trigonal Ag3 Au2 Sc4 [P3̄m1] was studied in r²SCAN, where its lightness (L*) equals 73, its CIELAB a* (+ red, − green) equals 11, its b* equals 8 and its CIELAB chroma C* equals 13.
Within r²SCAN, hexagonal Al1 C2 Nb3 [P6₃/mmc] is found to have a calculated density of 6.79 g/cc, an energy relative to competing phases of 1 meV atom⁻¹, a cohesive energy per atom of 6.98 eV/atom and a density of states at the Fermi level of 0.24 per eV per atom.
rhombohedral Cu2 Ga4 Ni1 Sr1 [R3̄m] was studied in PBEsol, where its DOS near E_F (about ±0.2 eV) equals 0.363 states/eV per atom.
Within r²SCAN, cubic Ir1 Sn2 [Fm3̄m] (+1.5% biaxial strain in the (110) plane) is found to have a calculated density of 10.90 g/cc, an average nearest-neighbor distance ⟨d_NN⟩ of 2.755 Å, a smallest first-neighbour distance of iridium of 2.755 Å, a longest Ir–neighbour distance in the first coordination sphere of 2.786 Å and a strain along the (110) plane normal of -1.906 %.
BaCaAu [P21/c] was studied in r²SCAN, where its average QTAIM atomic volume of Ba equals 36.4 Å3, its average QTAIM atomic volume of Ca equals 23.2 Å3 and its average QTAIM atomic volume of Au equals 57.7 Å3.
The (10-11) surface of Ba3Mn2O8 [R-3m] (ending in half a plane of Ba over Ba and O, from the bulk band edges) was studied in HSE06, where its E_vac − E_VBM equals 4.6 eV.
MgTe [R3m] (at 0.5 GPa) was studied in HSE06, where its calculated smallest valence-to-conduction band gap at the same k-point equals 3.345 eV. In the lab, MgTe (F-43m) at ambient pressure shows a band gap of 3.5 eV (quoted in the Experimental column of Table 1).
La10Si8O3 [P6/mmm] was studied in r²SCAN, where its electron occupation of the 2p subshell per oxygen atom equals 4.7 and its DOS-weighted average of E − E_F over occupied O 2p states equals -4.99 eV.
Within r2SCAN+rVV10 with HSE06 band edges, a ThSe(100) contact to NbFeSb(100) (remark: this method failed a lab check: a barrier's change between two metals on one substrate) is found to have an n-type Schottky barrier of 0.253 eV and a p-type Schottky barrier of 1.00 eV.
Within r²SCAN, monoclinic Ba2 Cd2 Cu2 S5 [C2/m] (-2% uniaxial strain along [001]) is found to have a unit-cell edge length a of 14.71 Å, a b-axis lattice constant of 4.114 Å, a lattice constant c of 9.021 Å, a calculated density of 5.189 g/cc, an average nearest-neighbor distance ⟨d_NN⟩ of 2.522 Å and a smallest first-neighbour distance of copper of 2.279 Å.
Within HSEsol+SOC, monoclinic Au1 Ba8 Cu3 [C2/m] (remark: doubtful: it includes the strain energy of another functional's geometry) is found to have a mixing enthalpy with respect to I4/mmm Ba₂Cu and I4/mmm Ba₂Au of -3.222 meV atom⁻¹.
Within r²SCAN, rhombohedral Hf1 Mg2 O6 Sn1 [R3] (remark: signs depend on the cell's orientation) is found to have a r33^ion of 2.07 pm/V, a r13^ion of -1.70 pm/V, a r22^ion of -0.59 pm/V, a r11^ion of 0.27 pm/V, a r41^ion of 0.28 pm/V and a r51^ion of 0.22 pm/V.